Mo₄W₅ (#12) by LDA (VWN) → density of electronic states g(E) within roughly 0.2 eV on either side of the Fermi level 0.549 states/eV per atom
AuSn (#123), (110)-oriented surface, 9.7 Å thick layer by PBEsol+D3(BJ) (remark: doubtful) → density of electronic states g(E) within roughly 0.2 eV on either side of the Fermi level 0.405 states/eV per atom
TaVNi₆ (#65) by LDA (VWN) → density of electronic states g(E) within roughly 0.2 eV on either side of the Fermi level 0.552 states/eV per atom
NbSn₂S₂Se₄ (#156), (0001) in-plane biaxial strain of +2.4% by rev-vdW-DF2 → density of electronic states g(E) within roughly 0.2 eV on either side of the Fermi level 0.429 states/eV per atom, direction-averaged in-plane stress σip (positive for tension) 3.053 GPa
BaMoBiO6 (P312), on the lattice of BaMoSbO6 by PBEsol → density of electronic states g(E) within roughly 0.2 eV on either side of the Fermi level 0.329 states/eV per atom
NbV₂Si (#40), (100) in-plane biaxial strain of +1% by optB86b-vdW → density of electronic states g(E) within roughly 0.2 eV on either side of the Fermi level 1.474 states/eV per atom
Sr3Zn (P4/mmm), +1% biaxial strain in the (001) plane by vdW-DF2 → density of electronic states g(E) within roughly 0.2 eV on either side of the Fermi level 0.986 states/eV per atom, mean Fermi velocity ⟨vF⟩ 3.178 10⁵ m/s, energy difference ΔE with respect to the unstrained lattice 0.748 meV/atom, direction-averaged in-plane stress σip (positive for tension) 0.240 GPa
A15-type V₃Ge, +0.5% [110] uniaxial strain by r2SCAN → density of electronic states g(E) within roughly 0.2 eV on either side of the Fermi level 1.407 states/eV per atom, energy difference ΔE with respect to the unstrained lattice 0.064 meV/atom, σ_uniaxial (tensile > 0) 0.579 GPa
TaNiCuSi2 (I-4m2) by AM05 → density of electronic states g(E) within roughly 0.2 eV on either side of the Fermi level 0.214 states/eV per atom
Cu₂Ag (#129), lattice parameters set to Cu₂Sn values by HSE06 → density of electronic states g(E) within roughly 0.2 eV on either side of the Fermi level 0.221 states/eV per atom
MgTi2C (R3m) by r2SCAN+SOC → density of electronic states g(E) within roughly 0.2 eV on either side of the Fermi level 0.638 states/eV per atom, mean Fermi velocity ⟨vF⟩ 3.060 10⁵ m/s
W₂IrNi (#123), lattice parameters set to W₂IrRh values by LDA → density of electronic states g(E) within roughly 0.2 eV on either side of the Fermi level 0.851 states/eV per atom, mean Fermi velocity ⟨vF⟩ 3.999 10⁵ m/s
La2NiSi3 (Pmm2), on the lattice of Sr2NiSi3 by r2SCAN → density of electronic states g(E) within roughly 0.2 eV on either side of the Fermi level 0.578 states/eV per atom, direction-averaged ωp 3.039 eV, orientationally averaged ρλ figure of merit 21.72 10⁻¹⁶ Ω m²
TiCr₂ (#227), under 8 GPa pressure by WC → density of electronic states g(E) within roughly 0.2 eV on either side of the Fermi level 0.532 states/eV per atom
L21 NbCo₂Al, sheared by +4.5% between the [001] and [110] axes by WC → density of electronic states g(E) within roughly 0.2 eV on either side of the Fermi level 0.329 states/eV per atom, mean Fermi velocity ⟨vF⟩ 3.220 10⁵ m/s, spin polarisation in the vicinity of the Fermi level 65.61 %, maximum site-projected spin moment 1.018 Bohr magnetons; vs experiment: unstrained NbCo2Al (Fm-3m): ordered moment = 0.67 μB (for Co)
YAgO₃ (#167), lattice parameters set to YCuO₃ values by PBEsol (remark: doubtful) → density of electronic states g(E) within roughly 0.2 eV on either side of the Fermi level 0.124 states/eV per atom